{"compound": "LaLuY2O6", "space_group": "Pm", "system": "+1% uniaxial strain along [100]", "method": "r2SCAN meta-GGA", "lowest optical phonon frequency at Γ (imaginary shown as negative) [cm^-1]": 81.14, "mean clamped-ion dielectric constant": 4.232, "zero-frequency electronic refractive index (directional average)": 2.057}
{"compound": "Cs3Tb2YTe6", "space_group": "C2/m, #12", "method": "r2SCAN+rVV10 shifted to the HSE06 gap", "long-wavelength index of refraction": 2.47, "high-frequency relative permittivity": 6.08, "index of refraction at 589 nm": 2.75, "long-wavelength birefringence": 0.108, "birefringence value (Δn) at λ = 589 nm": 0.203, "direct optical absorption onset E_onset at 1 μm⁻¹ [eV]": 2.80}
{"compound": "tetragonal Sr3Ti2O7(001) with a fcc Ni(100) overlayer", "method": "r2SCAN+rVV10", "smallest cross-interface atomic separation [Å]": 2.01, "interface dipole potential [eV]": 3.15}
{"compound": "MgGaCrS4", "space_group": "Imma, #74", "system": "300 K", "method": "r2SCAN meta-GGA", "median mean free path of heat-carrying phonons [nm]": 99, "v_median of heat-carrying phonons [km/s]": 3.6, "median heat-carrier lifetime [ps]": 22}
{"compound": "HfSe2 on Mo0.5W0.5Te2", "method": "r2SCAN+rVV10 with HSE06 band edges", "conduction band lineup (HfSe2 measured from Mo0.5W0.5Te2) [eV]": -1.03}
{"compound": "orthorhombic silicon disulfide", "method": "r2SCAN+rVV10", "rms vibrational amplitude of silicon along a single axis at T = 298 K [Å]": 0.148, "rms vibrational amplitude of sulfur along a single axis at T = 298 K [Å]": 0.166}
{"compound": "bcc W(110) with an orthorhombic PtSi(011) overlayer", "method": "r2SCAN+rVV10", "work of separation W_sep [J/m2]": 3.74, "smallest cross-interface atomic separation [Å]": 2.41, "work function difference (PtSi minus W) [eV]": -0.00237}
{"compound": "Ti3Mn3IrRh2Sn3", "space_group": "Imm2, #44", "method": "DFT-LDA", "remark": "doubtful: it includes the strain energy of another functional's geometry", "enthalpy of mixing ΔH_mix from the F-43m end members TiMnRhSn and TiMnIrSn [meV/atom]": -0.806}
{"compound": "ZnV3O8", "space_group": "Iba2, #45", "method": "r2SCAN+U shifted to the HSE06 gap", "refractive index at 589 nm for light polarized along a": 2.28, "real part of the refractive index for E ∥ b at 589 nm": 2.20, "n_c(589 nm)": 2.30}
{"compound": "a-(Ta2O5)0.695(TiO2)0.305", "method": "r2SCAN+rVV10", "remark": "a learned potential made the glass", "k_min(300 K) in the Cahill-Pohl model [W/(m·K)]": 0.76, "high-temperature minimum thermal conductivity (Cahill model) [W/(m·K)]": 0.82, "longitudinal sound velocity [km/s]": 3.96, "transverse speed of sound [km/s]": 2.24}
{"compound": "TmYO2(OH)2", "space_group": "Pm, #6", "method": "r2SCAN meta-GGA", "conduction-band effective mass [mₑ]": 0.50}
{"compound": "Ti5CrRu4", "space_group": "P4/mmm", "method": "r2SCAN meta-GGA", "DOS at E_F [per eV per atom]": 0.44}
{"compound": "scandium monosilicide", "space_group": "Pnma, #62", "method": "r2SCAN meta-GGA", "plasma frequency along the a axis [eV]": 2.3, "b-axis plasma energy [eV]": 5.3, "plasma frequency ω_p along c [eV]": 2.8}
{"compound": "strontium orthoborate", "space_group": "R-3c, #167", "method": "G0W0@r2SCAN", "calculated G₀W₀ quasiparticle band gap [eV]": 7.51}
{"compound": "TiSeTe", "space_group": "P-3m1, #164", "method": "rVV10", "lowest optical phonon frequency at Γ (imaginary shown as negative) [cm^-1]": 27.99}
{"compound": "AgSbF6", "space_group": "Ia-3", "system": "Ge on Sb's site, in the growth that favours it most", "method": "r2SCAN with HSE06 band edges", "remark": "further charges may be stable", "E_f(q = -1, E_F = E_VBM) [eV]": 1.66}
{"compound": "Mg2Ni2Al", "space_group": "I4/mmm, #139", "method": "r2SCAN meta-GGA", "heat of formation [eV per atom]": -0.33}
{"compound": "PbUTaS6", "space_group": "P-31c, #163", "method": "r2SCAN+rVV10", "magnetic moment per atom [μB per atom]": 0.00}
{"compound": "LaNiN3", "space_group": "C2/m", "method": "HSE06 hybrid DFT", "calculated E_g (direct) [eV]": 1.50, "calculated E_g (with SOC) [eV]": 1.09}
{"compound": "C8H6Br2Cl2CuN4", "space_group": "P2_1/c, #14", "method": "r2SCAN+rVV10", "remark": "without LO-TO splitting", "top zone-centre optical mode [cm^-1]": 3207}
{"compound": "Y4As3Te", "space_group": "Pmmm, #47", "method": "r2SCAN+rVV10", "imaginary part of the dielectric constant due to interband transitions at 0.5 eV": 3.9, "imaginary part of the dielectric constant due to interband transitions at 0.75 eV": 2.2, "imaginary part of the dielectric constant due to interband transitions at 1 eV": 1.2, "imaginary part of the dielectric constant due to interband transitions at 1.25 eV": 0.76, "imaginary part of the dielectric constant due to interband transitions at 1.5 eV": 2.5, "imaginary part of the dielectric constant due to interband transitions at 2 eV": 5.7}
{"compound": "BaIrH5", "space_group": "Pna21", "method": "r2SCAN meta-GGA", "conduction-band effective mass [mₑ]": 1.10}
{"compound": "Na4PuO4", "space_group": "C2/m, #12", "method": "HSE06 hybrid DFT", "calculated electronic band gap [eV]": 2.64}
{"compound": "CaCu2SiS4", "space_group": "I-42m, #121", "system": "same cell size and shape as SrCu2SiS4", "method": "DFT (PBEsol)", "ε(0)": 14.1}
{"compound": "KNaZnO2", "space_group": "C2/c, #15", "system": "300 K", "method": "r2SCAN meta-GGA", "κ-weighted median phonon group velocity for transport along the most conductive direction [km/s]": 2.0, "median lifetime of heat-carrying phonons along the direction of highest thermal conductivity [ps]": 1.0}
{"compound": "C8H12BrN3O3S", "space_group": "P2_1, #4", "method": "HSE06 hybrid DFT", "calculated E_g (direct) [eV]": 3.93, "calculated E_g (with SOC) [eV]": 3.88}
{"compound": "a-(HfO2)0.91(TeO2)0.09", "method": "r2SCAN+rVV10", "remark": "a learned potential made the glass; this method failed its lab check; its conductivities tend to be low", "thermal conductivity at 100 K from Allen-Feldman theory [W/(m·K)]": 0.392, "thermal conductivity at 150 K from Allen-Feldman theory [W/(m·K)]": 0.538, "thermal conductivity at 200 K from Allen-Feldman theory [W/(m·K)]": 0.651, "thermal conductivity at 250 K from Allen-Feldman theory [W/(m·K)]": 0.735, "thermal conductivity at 400 K from Allen-Feldman theory [W/(m·K)]": 0.872, "thermal conductivity at 500 K from Allen-Feldman theory [W/(m·K)]": 0.914}
{"compound": "MgSb2Se4", "space_group": "Cmc2_1, #36", "method": "r2SCAN+rVV10", "shortest Sb–Se bond length [Å]": 2.61, "shortest Mg–Se bond length [Å]": 2.69}
{"compound": "RuSb", "space_group": "P6_3/mmc, #194", "method": "r2SCAN+rVV10", "cell volume per atom [Å3/atom]": 18.8, "observed": "RuSb (Pnma): volume 18.15 Å³/atom (diffraction)"}
{"compound": "Nb2Mn3Ni", "space_group": "P6_3/mmc, #194", "method": "r2SCAN + spin-orbit coupling", "nickel orbital moment m_orb for S ∥ c [Bohr magnetons]": 0.045, "μ_orb of Ni (spins ∥ a) [Bohr magnetons]": 0.042}
{"compound": "Y3Co2Pt", "space_group": "P4/mmm, #123", "method": "r2SCAN meta-GGA", "worst-axis ρ_0λ [×10⁻¹⁶ Ω m²]": 20.8, "transport spin polarization [%]": 58}
{"compound": "Rb2NaTl3Cl6", "space_group": "C2/m, #12", "method": "r2SCAN+rVV10", "conduction-band effective mass [mₑ]": 0.53}